First-principles data

- ZnHg2SSe2 in P3m1: r²SCAN V/N 21 A^3/atom
- Hf2Fe in I4/mcm: r²SCAN V/N 18 A^3/atom; vs measured: Hf2Fe (Fd-3m): volume 18.11 Å³/atom (diffraction)
- Pt2AgZn in P4/mmm, under an applied pressure of 6 GPa: r²SCAN V/N 15 A^3/atom
- TmAuGe in P6_3mc: GGA-PBEsol V/N 20 A^3/atom
- ZnAl2GeN4 in Pmn2_1: r²SCAN V/N 11 A^3/atom
- CuAsSe2 in Pnma: r²SCAN+rVV10 V/N 22 A^3/atom
- Hf2Cu4ZnAl in P-3m1: r²SCAN V/N 15 A^3/atom
- GePBr in P6_3mc, under an applied pressure of 1 GPa: rev-vdW-DF2 V/N 22 A^3/atom